Simulation summary

Calculations on ordered Sc0.5Al0.5N (space group #156) with revTPSS yield a hole effective mass (harmonic mean over directions) of 2.695 m_0. With PET-OMat-S (machine-learned potential), we obtain for AgRu3 (space group I4/mmm) a lowest zone-centre optic mode frequency (negative when imaginary) of 108.2 cm⁻¹. When ZnTe (zinc blende (ZnTe-I), F-43m) is measured, the bulk modulus is 50.6 GPa (powder, high-pressure XRD). Calculations on wurtzite ZnTe (space group #186) with PET-OMAD-S (machine-learned potential) yield a B0 of 48 GPa. When unstrained ZnSe (cubic, F-43m) is measured, the band gap is 2.67 eV (300 K). With PBE0@PBE, we obtain for sphalerite ZnSe ((001)-plane biaxial strain: +2.25%, cell clamped out of plane) a calculated energy band gap of 2.85 eV. With hybrid DFT (HSE06), we obtain for K2AgCuF6 (space group #225) a highest magnetic moment on any atom of 1.22 Bohr magnetons, a magnetic polarization J of 0.00 T and a FM stabilisation energy against the most favourable competing order of -20 meV per magnetic atom. With DFT (r2SCAN), we obtain for Hg3SSeTe (space group #156) a lowest zone-centre optic mode frequency (negative when imaginary) of 14.61 cm⁻¹. With r²SCAN+rVV10, we obtain for Ba5Bi2O6I4 (space group #12) a ρ_calc of 5.12 g cm⁻³, a formation energy ΔEcp relative to the most competing phases of 87 meV atom⁻¹ and a cohesive energy of 4.51 eV per atom. Calculations on Mn7CuSi13 (space group #9) with DFT (r2SCAN) yield an E_f of -0.17 eV per atom. With DFT-PBE, we obtain for LaAuGe (space group #186) (biaxially strained by -1.5% in the (0001) plane) an E_strain of 5.667 meV atom⁻¹ and a mean in-plane stress (negative in compression) of -2.264 GPa. Calculations on Au2CuAl (space group #225) with DFT (r2SCAN) yield a ρ_calc of 13.31 g cm⁻³, a formation energy ΔEcp relative to the most competing phases of -2 meV atom⁻¹, a cohesive energy of 3.84 eV per atom and a density of states at the Fermi level of 0.25 per eV per atom. Calculations on hexagonal La2O3 (space group #164) (carriers: both) with a model fitted to full electron-phonon transport (PBEsol, on bands fitted to HSE06's) yield a maximum n-type power factor (direction-averaged, from a model fitted to full matrix elements) of 4.1 μW/(cm K²). Calculations on Pt2Al3 (space group #164) (under an applied pressure of 5 GPa) with DFT-PBE yield an atomic volume of 15.8 Å³ per atom. Experiment gives ZnS (F-43m) a band gap of 3.6 eV (sphalerite, at Γ). With DFT-PBEsol, we obtain for zinc-blende ZnS (space group F-43m) a calculated minimum direct band gap of 2.095 eV. Calculations on TlCrO2 (space group #166) with r²SCAN+U+rVV10 yield a highest magnetic moment on any atom of 2.47 Bohr magnetons, a magnetic polarization J of 0.66 T, an absolute value of the spin polarization at EF of 71 % and a FM stabilisation energy against the most favourable competing order of 5.1 meV per magnetic atom. With DFT (LDA), we obtain for BeZnS2 (space group P-4m2) an atomic volume of 16.1 Å³ per atom. Calculations on ScBe2Si2 (space group #139) with DFT (r2SCAN) yield a ρ_calc of 2.91 g cm⁻³, a cohesive energy of 4.44 eV per atom and a density of states at the Fermi level of 0.34 per eV per atom. With r²SCAN+rVV10, we obtain for a 2D sheet of ordered In0.5Ga0.5Se (space group #8) (2-layer-thick film) a cleaving energy of 0.37 J m-2. Calculations on YPaPt2 (space group #59) with DFT (r2SCAN) yield a ρ_calc of 13.22 g cm⁻³, a cohesive energy of 6.68 eV per atom and a density of states at the Fermi level of 0.948 per eV per atom. With DFT (r2SCAN), we obtain for TbOsPO (space group #129) an E_f of -2.09 eV per atom. Calculations on fluorite-type NiSi2 (-3% [001] uniaxial strain) with DFT-PBEsol yield a mean density of states in a window of roughly ±0.2 eV centred on EF of 0.294 states/eV per atom, a Fermi velocity averaged over the Fermi surface of 6.470 10⁵ m/s, an E_strain of 3.294 meV atom⁻¹ and a uniaxial tensile stress (negative in compression) of -2.777 GPa. Experiment gives SiO2 (P3221) a = 4.914, c = 5.405 Å (α-quartz). With DFT (r2SCAN), we obtain for α-quartz SiO2 (space group P3221) a unit-cell parameter a of 4.921 Å and a c lattice constant of 5.416 Å. With DFT (r2SCAN), we obtain for Li2Pd2H (space group #123) a net magnetization of 0.00 μB per atom. With RPBE, we obtain for the (100) surface of NbCrN (space group P4/nmm) (6.0 Å film) (remark: doubtful) a vacuum work function of 3.33 eV. Calculations on ScOCl (space group P4/nmm) with r²SCAN+D4 yield a ρ_calc of 3.31 g cm⁻³.